DFT results

With HSE06, we obtain for BaLu2ThO6 (space group Pmn21) a calculated energy gap of 5.81 eV.
With HSE06@PBE, we obtain for 2H-ZnS ([0001] axis strained uniaxially by -0.5%) a calculated energy gap of 3.52 eV. Measurements on unstrained ZnS (2H, P63mc) find a band gap of 3.91 eV (2 K, gap at Gamma).
With HSE06, we obtain for RbZnP (space group P63/mmc) a calculated energy gap of 1.42 eV.
With GLLB-SC, we obtain for BaAlSiH (space group P3m1, no. 156) a calculated energy gap of 1.62 eV.
Calculations on delafossite CuAlO₂ (space group R3̄m, no. 166) with r²SCAN+rVV10 yield a calculated energy gap of 2.26 eV.
Calculations on Ag₁₁CuSn₄ (space group Fmm2, no. 42) ((010) plane strained biaxially by +3%) with PBEsol yield a calculated energy gap of 0.00 eV.
Calculations on zinc-blende CdSe (space group F-43m) with RPBE yield a calculated energy gap of 0.94 eV. As measured, it has a band gap of 1.7 eV (sphalerite, 300 K, direct).
Calculations on NaAgBi₂S₄ (space group Imma, no. 74) with HSE06 yield a calculated energy gap of 1.44 eV.
Calculations on Cu₃NbTe₃S (space group R3m, no. 160) with r²SCAN+rVV10 yield a calculated energy gap of 1.00 eV.
With SCAN, we obtain for ordered W₀.₂₅Mo₀.₇₅Se₂ (space group Pmm2, no. 25) a calculated energy gap of 0.88 eV.
With HSE06, we obtain for LiInSe₂ (space group Pna2₁, no. 33) a calculated energy gap of 2.64 eV. Experimentally, it has a band gap of 2.85 eV.
With r2SCAN, we obtain for Rb4ClF3 (space group Pm-3m) a calculated energy gap of 5.89 eV.
With HSE06, we obtain for double perovskite Ba₂YBiO₆ a calculated energy gap of 4.05 eV.
With LDA, we obtain for rock-salt KCl (space group Fm-3m) (at 8 GPa) a calculated energy gap of 5.62 eV. Measurements on KCl (NaCl type, Fm-3m) at ambient pressure find a band gap of 8.5 eV.
With mBJ, we obtain for CsSrCl₃ (space group Pm3̄m, no. 221) (constrained to the CsCdCl₃ lattice) a calculated energy gap of 7.08 eV.
Calculations on chalcopyrite MnGeAs₂ with HSE06 yield a calculated energy gap of 1.65 eV.
With PBEsol, we obtain for ScInN2 (space group P3m1) (+2.4% biaxial strain in the (0001) plane) a calculated energy gap of 1.13 eV.
Calculations on Na5LiSi2O7 (space group P1) with HSE06 yield a calculated energy gap of 5.04 eV.
Calculations on KLaS2 (space group R-3m) with GW (G0W0 from PBEsol) yield a calculated energy gap of 4.02 eV. Measurements on KLaS2 (R-3m) find a band gap of 3.82 eV (doped, band edge in photoluminescence excitation).
With DD-r²SCANH with spin-orbit coupling, we obtain for TlTeO₂F (space group Cm, no. 8) a calculated energy gap of 3.78 eV.
Calculations on ordered Cd₀.₅Zn₀.₅S (space group P4̄m2, no. 115) (at 2 GPa) with PBEsol+D3(BJ)+SOC yield a calculated energy gap of 1.41 eV.
Calculations on MgCN₂ (space group R3̄m, no. 166) with optB88-vdW yield a calculated energy gap of 3.71 eV.
Calculations on SrUO₄ (space group R3̄m, no. 166) with HSE06 yield a calculated energy gap of 3.58 eV.
Calculations on K₂S (space group Fm3̄m, no. 225) (at 2 GPa) with PBEsol yield a calculated energy gap of 2.57 eV.
With WC, we obtain for Zr₂Ir (space group I4/mcm, no. 140) (+1% (001) biaxial strain, out-of-plane dimension fixed) a calculated energy gap of 0.00 eV. Experimentally, unstrained Zr2Ir (I4/mcm) has a band gap of 0 eV (a metal, no gap).
Calculations on TaTe₂Br₆ (space group P1̄, no. 2) with HSE06 yield a calculated energy gap of 1.40 eV.
Calculations on cubic CaTiO₃ with GW (G0W0 from PBE) yield a calculated energy gap of 3.40 eV. As measured, CaTiO3 (perovskite, Pnma) has a band gap of 3.5 eV (approximate).
With HSE06, we obtain for K2HF (space group P4/mmm) a calculated energy gap of 5.30 eV.
With rev-vdW-DF2, we obtain for SnGeSSe (space group Pm) a calculated energy gap of 0.84 eV.
Calculations on Na₂GeO₃ (space group C2/m, no. 12) with HSE06 yield a calculated energy gap of 5.07 eV.
Calculations on rock-salt CaO (space group Fm-3m) with PBE0 yield a calculated energy gap of 6.47 eV. In experiments on it, the optical gap is 6.9 eV (at an unstated temperature).
Calculations on SrCd₂As₂ (space group P3̄m1, no. 164) (constrained to the BaCd₂As₂ lattice) with r2SCAN yield a calculated energy gap of 0.54 eV.